{"formula": "Cd(C5H3O2N2)(N3)", "sg": "P21/c", "xc": "r²SCAN+D4", "ε_s": 4.6}
{"formula": "Cr2YSr3O8", "sg": "P1", "xc": "r²SCAN+U and HSE06", "ε_s": 18.6}
{"formula": "MgCdZn2S4", "sg": "I-42m", "case": "-1.5% uniaxial strain along [110]", "xc": "r²SCAN", "ε_s": 8.1}
{"formula": "Mg2CoV2O8", "sg": "Cmce", "xc": "r²SCAN+U, with HSE06's ε∞", "ε_s": 9.3}
{"formula": "InAs3O9", "sg": "Cc", "xc": "r²SCAN", "ε_s": 6.7}
{"formula": "MgGeP2", "sg": "I-42d", "case": "+2.4% uniaxial strain along [001], other dimensions held", "xc": "GGA-PBEsol", "ε_s": 12.3}
{"formula": "CdRb2F2I2", "sg": "I4/mmm", "case": "under biaxial strain of -1.5% in the (001) plane, other dimensions fixed", "xc": "GGA-PBEsol", "ε_s": 7.5}
{"formula": "NiWO4", "sg": "P2/c", "observed": "static permittivity 13.6 (298 K, epsilon22 component, 5-500 kHz)", "xc": "r²SCAN+U, with HSE06's ε∞", "ε_s": 14.6}
{"formula": "Ca3BiO3Cl3", "sg": "Pnma", "xc": "r²SCAN", "ε_s": 17.2}
{"formula": "SrC2-II", "xc": "r²SCAN", "ε_s": 8.5}
{"formula": "HgAg2GeSe2S2", "sg": "C2", "xc": "r²SCAN and r²SCAN+rVV10", "ε_s": 15.0}
{"formula": "SnPtHf", "sg": "F-43m", "xc": "r²SCAN", "ε_s": 18.7}
{"formula": "WYO4", "sg": "Cmmm", "xc": "r²SCAN+U and HSE06", "ε_s": 45.1}
{"formula": "Li2BeBr4", "sg": "I-42m", "xc": "GGA-PBEsol", "ε_s": 4.8}
{"formula": "delafossite AlCuO2", "sg": "R-3m", "observed": "static permittivity 5.5 (single crystal, along c, polarized infrared reflectance)", "xc": "HSE06+D3", "ε_s": 8.3}
{"formula": "NbSbP2O10", "sg": "P4mm", "case": "-0.8% biaxial strain in the (001) plane", "xc": "r²SCAN", "ε_s": 10.9}
{"formula": "V4FeNiO12", "sg": "C2", "xc": "r²SCAN+U and HSE06", "ε_s": 8.8}
{"formula": "PbLa2CdO6", "sg": "R3", "xc": "GGA-PBEsol", "ε_s": 19.4}
{"formula": "Au2Cs4PAs", "sg": "Amm2", "xc": "r²SCAN", "remark": "doubtful", "ε_s": 13.8}
{"formula": "Y2ZnO4", "sg": "Fd-3m", "xc": "GGA-PBEsol", "ε_s": 17.8}
{"formula": "Al2ScYO6", "sg": "R-3", "xc": "GGA-PBEsol", "ε_s": 15.7}
{"formula": "LaTe2", "sg": "C2/m", "case": "under uniaxial strain of +1.5% in the [100] direction", "xc": "GGA-PBEsol", "remark": "doubtful", "ε_s": 26.2}
{"formula": "sphalerite (ZnS)", "case": "under uniaxial strain of -1% in the [001] direction", "observed": "unstrained ZnS (F-43m): static permittivity 8.9 (300 K, oscillator fit to infrared reflectivity)", "xc": "PBEsol+U+D3(BJ)-ATM", "ε_s": 8.4}
{"formula": "InMo4S8", "sg": "F-43m", "xc": "r²SCAN and PBEsol+U", "ε_s": 11.6}